Simulation summary

AuCs3O (#194), N_O, 1 in 6 | mBEEF | total spin magnetic moment of the cell 0.999 μB | highest spin moment of any atom 0.654 μB
YTaN2O (Ima2) | PBEsol | E_form -2.02 eV per atom
ZnNa2K2As2 (#166) | r2SCAN+rVV10 | computed band gap 1.02 eV
TiAg3Y3Se8 (#166) | r2SCAN+rVV10 | Ag 4d orbital occupancy per atom 9.9 | centroid of the occupied Ag 4d PDOS (E_VBM = 0) -3.17 eV | Y 4d orbital occupancy per atom 1.8 | Ti 3d orbital occupancy per atom 2.5 | centroid of the occupied Ti 3d PDOS (E_VBM = 0) -2.72 eV | Se 4p orbital occupancy per atom 4.7
Sc2NBr2 (#164) | r2SCAN+rVV10 | E_form -1.97 eV per atom
Zr6CoCu (I4/mmm) | r2SCAN | Co atomic magnetic moment μ(Co) 1.54 μB
monoclinic Ta2O5(111) on top of body-centered cubic W(100) | r2SCAN+rVV10 (remark: this method missed its lab check) | out-of-plane static permittivity of the film's bulk crystal 26.0 | optical dielectric constant of the film's bulk crystal along the film normal 5.01
MnTa3 (#71) | r2SCAN | interband ε2 at 0.5 eV 29 | interband ε2 at 0.75 eV 32 | interband ε2 at 1 eV 35 | interband ε2 at 1.25 eV 40 | interband ε2 at 1.5 eV 38 | interband ε2 at 2 eV 30
La6CS5 (#12) | r2SCAN | stiffness matrix element C11 143 GPa | stiffness matrix element C12 46.5 GPa | stiffness matrix element C13 63.2 GPa | stiffness matrix element C22 143 GPa | stiffness matrix element C23 62.8 GPa | stiffness matrix element C33 124 GPa
Cu2Ti3P6TeO24 (R3) | r2SCAN shifted to the HSE06 gap | ordinary index no at 589 nm (E ⊥ c) 2.19 | real part of the refractive index for E ∥ c at 589 nm 2.67
Mo2YSi2C (#123) | PBEsol | mean atomic volume 15.3 Å³/atom
ordered Mg0.5Cd0.5S0.5Se0.5 (#156), at 3 GPa | TASK | orientationally averaged effective hole mass (harmonic average) 0.616 m0
P63/mmc LiO(11-20) on F-43m AlP(110) | r2SCAN+rVV10 with HSE06 band edges | valence-band offset (LiO minus AlP) -1.79 eV | conduction-band offset (LiO minus AlP) 0.308 eV
cubic Si(110) on top of cubic LaAlO3(110) | r2SCAN+rVV10 | work of interfacial separation 2.06 J m-2 | shortest interatomic distance across the interface 1.75 Å | interface dipole (ID) 2.40 eV
Sc2TeO6 (#136), Sc_Te | DD-RSH-CAM | charge-state transition level (2-/3-) referenced to the VBM 2.62 eV | charge-state transition level (2-/3-) under the CBM 3.34 eV
AlRh8 (#139) | r2SCAN | interband ε2 at 0.5 eV 235 | interband ε2 at 0.75 eV 115 | interband ε2 at 1 eV 78 | interband ε2 at 1.25 eV 59 | interband ε2 at 1.5 eV 44 | interband ε2 at 2 eV 28
ordered Ba0.5Sr3.5CuCo3O12 (#38) | r2SCAN+U | E_form -1.80 eV per atom
Ti3TaC2Si2 (#25) | MS0 | mean atomic volume 13.8 Å³/atom
Mg2GeO4 (#164) | r2SCAN+D3(BJ) | mean electronic dielectric constant ε∞ 2.977 | zero-frequency electronic refractive index (directional average) 1.725 | refractive index difference ne − no 0.063; vs measured: Mg2GeO4 (Fd-3m): refractive index 1.769 (powder, at 589 nm, grain immersion in white light)
BaSb2F12 (#2), Si_Sb | r2SCAN+rVV10 with HSE06 band edges (remark: further charges may be stable) | ZPL energy for electron capture by the 0 charge state 3.08 eV | relaxation energy for electron capture in charge state 0 2.24 eV | mean phonon energy ħω for electron capture at q = 0 67 meV | lower bound to the Huang-Rhys S factor for electron capture at a centre in charge state 0 33.3 | classical barrier for electron capture by multiphonon emission at a center of charge 0 0.08 eV
Ga3RhLa3Ge2 (#189) | r2SCAN | PDOS(EF) of germanium 4p orbitals per eV per atom of Ge 0.12
LiNbO3-type ZnGeO3 | HSE06 | computed minimum direct energy gap 3.630 eV
PuPdI6 (#12) | r2SCAN+rVV10 | largest sphere-integrated spin magnetic moment 4.49 μB
UCu2I8 (#12) | r2SCAN+rVV10 | distance to the convex hull 26 meV per atom | energy of cohesion 2.91 eV per atom | density 5.28 g/cm^3 | formation energy E_f calculated with spin–orbit coupling (SOC) -0.546 eV per atom